* pavonite (AgBi<sub>3</sub>S<sub>5</sub>): DFT-HSE06 theoretical band gap 1.16 eV [observed: band gap 0.6 eV (polycrystal, 295 K, diffuse reflectance absorption edge)]
* HoNbO4 in C2/c: DFT-r2SCAN atomic volume 12.1 Å³/atom
* monoclinic BiAlS in C2/m: r2SCAN+rVV10 imaginary dielectric function ε<sub>2</sub> (interband only) at 3 eV 3.9, imaginary dielectric function ε<sub>2</sub> (interband only) at 5 eV 6.7
* cubic EuCu<sub>3</sub>Mn<sub>4</sub>O<sub>12</sub> in Im-3, Bi<sub>Mn</sub> defect, 1 out of 8: DFT-PBEsol (remark: not the ground state) N(E) within ~0.4 eV of E<sub>F</sub> 0.537 states/eV per atom, spin polarisation of the electronic states near the Fermi level 64.50 %, net spin magnetic moment per cell 28.11 μB, highest spin magnetic moment among all atomic sites 6.268 μB
* triclinic Cu<sub>5</sub>Sc<sub>5</sub>O<sub>13</sub> in P1, (100)-oriented surface, O termination above Sc, from the bulk band edges: DFT-HSE06 surface electron affinity (EA) 5.98 eV
* triclinic CuCo<sub>2</sub>As<sub>2</sub>O<sub>8</sub> in P-1, (001)-oriented surface, 18.7-Å-thick slab: r2SCAN+rVV10 surface electron affinity (EA) 6.22 eV
* orthorhombic Ca<sub>2</sub>RhSn<sub>6</sub> in Amm2: DFT-r2SCAN V<sub>zz</sub> at the Rh nucleus -4.31 ×10²¹ V/m², asymmetry parameter of the electric field gradient at Rh 0.33
* RuIn3 in P42/mnm: DFT-HSE06 theoretical band gap 0.57 eV
* tetragonal MnSi<sub>2</sub> in I4/mmm: DFT-r2SCAN ΔE<sub>f</sub> -0.20 eV per atom
* rhombohedral HgCdTeSe in R3m: HSE06 with spin–orbit coupling thermoelectric power of the undoped crystal at 300 K -102 μV K⁻¹, thermoelectric power of the undoped crystal at 600 K -79 μV K⁻¹, thermoelectric power of the undoped crystal at 900 K -72 μV K⁻¹
* orthorhombic K<sub>2</sub>NaAgCl<sub>4</sub> in Imma: r2SCAN+rVV10 n(K 3p) per atom summed over filled states 6.0, occupied K 3p band center relative to the valence band maximum -12.24 eV, n(Ag 4d) per atom summed over filled states 9.9, occupied Ag 4d band center relative to the valence band maximum -1.40 eV, n(Cl 3p) per atom summed over filled states 5.7, occupied Cl 3p band center relative to the valence band maximum -2.18 eV
* pseudobrookite Fe<sub>2</sub>TiO<sub>5</sub>, 300 K: r2SCAN+U Λ<sub>median</sub> of heat-carrying phonons 88 nm, median group velocity v<sub>g</sub> of the heat carriers 3.8 km s⁻¹, median lifetime of heat-carrying phonons 14 ps
* EuSi2 in I41/amd, (101) surface, ending in Eu over Si: DFT-r2SCAN mean in-plane tensile surface stress 0.5 N/m
* rhombohedral MoB<sub>3</sub> in R-3m: isotropic Eliashberg theory in r2SCAN superconducting transition temperature from isotropic Eliashberg theory 0.0 K
* rhombohedral GeSi<sub>11</sub>C<sub>2</sub> in R3m, uniaxial [0001] strain of -1.6%: DFT-r2SCAN mean transverse normal strain 0.349 %
* BaMg3TiN4 in Cm, Ti vacancy, in the growth that favours it most: r2SCAN with HSE06 band edges (remark: further charges may be stable) ΔE<sub>f</sub>(q = -4) with the Fermi energy at the VBM 12.44 eV
* Ba2Ca2BiAsO in I4mm: HSE06 with spin–orbit coupling n<sub>i</sub> at 300 K 2.1e+15 cm⁻³, n<sub>i</sub> at 600 K 3.3e+17 cm⁻³, n<sub>i</sub> at 900 K 2.4e+18 cm⁻³
* orthorhombic P<sub>4</sub>ON<sub>6</sub> in Pnnm, C<sub>O</sub> defect, chemical potentials set by the host's decomposition products: r2SCAN with HSE06 band edges ΔE<sub>f</sub>(q = 0) with the Fermi energy at the VBM 3.69 eV, ΔE<sub>f</sub>(q = -1) with the Fermi energy at the VBM 6.48 eV, ΔE<sub>f</sub>(q = -2) with the Fermi energy at the VBM 10.50 eV
* Bi3SbSi2O10 in P1: DFT-PBEsol (remark: doubtful) average distance from Sb to its 6 nearest neighbors 2.319 Å
* Li5Tl2 in R-3m: PBEsol with spin–orbit coupling transition temperature T<sub>c</sub> calculated with μ* set to 0.10 1.5 K, transition temperature T<sub>c</sub> calculated with μ* set to 0.16 0.55 K
* Y3NiZn2Al3 in P-62m: DFT-r2SCAN theoretical band gap 0.00 eV
* Ba5Pt2O9 in P321, Ba vacancy, site 1a at 0 0 0: r2SCAN with HSE06 band edges (remark: further charges may be stable) number of unpaired electrons in the -1 charge state 1, number of unpaired electrons in the -2 charge state 0.00
* rhombohedral BaIrNiGa in R3m: MACE-MPA-0 (machine-learned potential) wavenumber of the lowest-lying optical phonon at the Brillouin zone centre (negative if imaginary) 43.82 1/cm
* Ti9SnO20 in C2/m: DFT-r2SCAN atomic volume 10.6 Å³/atom
* monoclinic Tl<sub>2</sub>ZrCl<sub>4</sub>I<sub>2</sub> in C2/m: DFT-PBEsol transverse sound velocity v<sub>t</sub> of the polycrystalline aggregate 0.963 km s⁻¹, θ<sub>D</sub> from the mean sound velocity 101.7 K
* LiGaSi<sub>2</sub>O<sub>6</sub> clinopyroxene in C2/c: r2SCAN shifted to the HSE06 gap photon energy hν at the 1 per micron onset of direct absorption 6.76 eV, theoretical onset energy in excess of the band gap E<sub>g</sub> 0.25 eV, photon energy hν at the 10 per micron onset of direct absorption 7.83 eV, direct contribution to the absorption coefficient at 589 nm 0.00 per μm, limiting efficiency of a 0.5-micrometre-thick solar cell based on the direct absorption spectrum 0.0 %
* P213 ZrOS(100) on F-43m GaAs(100), fit 2: r2SCAN+rVV10 smallest cross-interface atomic separation 2.39 Å, interfacial dipole -0.137 eV
* hexagonal LaZnGe in P-6m2: DFT-r2SCAN n(La 5d) per atom summed over filled states 2.3, occupied La 5d band center relative to the Fermi level -1.91 eV, n(La 4f) per atom summed over filled states 0.1, occupied La 4f band center relative to the Fermi level -1.72 eV, n(Zn 3d) per atom summed over filled states 9.9, occupied Zn 3d band center relative to the Fermi level -7.47 eV
* monoclinic KGdCuO<sub>3</sub> in C2/m: r2SCAN shifted to the HSE06 gap principal refractive index at 589 nm (axis inclined 3° to c) 1.85, refractive index (589 nm, nearly ⊥ bc plane) 2.03, b-axis refractive index at 589 nm 2.62
* triclinic Bi<sub>2</sub>Hg<sub>4</sub>TaF<sub>12</sub> in P1: r2SCAN+rVV10 ΔE<sub>f</sub> -2.36 eV per atom
* orthorhombic Ba<sub>3</sub>P<sub>3</sub>I<sub>2</sub> in Pnma: r2SCAN+rVV10 Re(ε) at 633 nm 5.6, ε<sub>2</sub> at 633 nm 0.94
* CdTe, As<sub>Te</sub>-Cl<sub>Te</sub> associate: DFT-HSE06 (remark: the host may rearrange around As_Te–Cl_Te(+2); shallow levels aren't counted) most positive stable charge state 2 e